DFT results

- tetragonal BaVS<sub>2</sub>H (space group #123): N12 magnetic moment per atom 0.00 μB per atom
- triclinic Bi<sub>2</sub>MnInO<sub>6</sub> (space group #1): r²SCAN+U formation enthalpy -1.63 eV/atom
- monoclinic Rb<sub>3</sub>Mg<sub>2</sub>NpSe<sub>6</sub> (space group #12): r²SCAN+rVV10 shifted to the HSE06 gap index of refraction at 589 nm almost perpendicular to the ab-plane 2.50, refractive index at 589 nm in a direction 4° from the a axis 2.83, RI at 589 nm (along b) 3.17
- Sr2AgSn6 (space group Amm2): r2SCAN absorptive part of the interband relative permittivity at 0.5 eV 58, absorptive part of the interband relative permittivity at 0.75 eV 39, absorptive part of the interband relative permittivity at 1 eV 36, absorptive part of the interband relative permittivity at 1.25 eV 24, absorptive part of the interband relative permittivity at 1.5 eV 18, absorptive part of the interband relative permittivity at 2 eV 17
- triclinic MoO<sub>2</sub>Te (space group #2): r²SCAN+U G-modulus 32.3 GPa, tensile modulus 89.1 GPa, Poisson's coefficient ν 0.38, density 6.90 g/cm^3, bulk modulus of elasticity 105 GPa, universal anisotropy index A^U 3.3
- Y2CTe (space group P63/mmc): r2SCAN bulk modulus 92 GPa
- monoclinic Ti<sub>3</sub>Co<sub>5</sub>P<sub>4</sub> (space group #6): r2SCAN μ<sub>0M</sub> 0.31 T, spin polarization at the Fermi level 4 %
- LiAgBeSiS4 (space group I-4), P on S's site: the study of a defect (r²SCAN, against HSE06's band edges, with one trapped carrier's self-interaction removed) energy of formation of the defect with the Fermi energy at the gap centre, in the growth limit that favours it 1.46 eV
- BaSe3 (space group Cmcm): r2SCAN CBM effective mass 0.27 m_e
- tetragonal InAlP<sub>2</sub> (space group #122), (001)-plane biaxial strain: +3%, cell clamped out of plane: HSE06 lowest optical phonon frequency at Γ (imaginary shown as negative) 90.80 cm⁻¹
- monoclinic LuBrI<sub>2</sub> (space group #11), fixed LaBrI<sub>2</sub> cell: PBEsol ε(0) 16.1
- AlN (space group R3m): rSCAN volume 10.4 Å³/atom [lab value: AlN (P63mc): volume = 10.43 Å³/atom (diffraction)]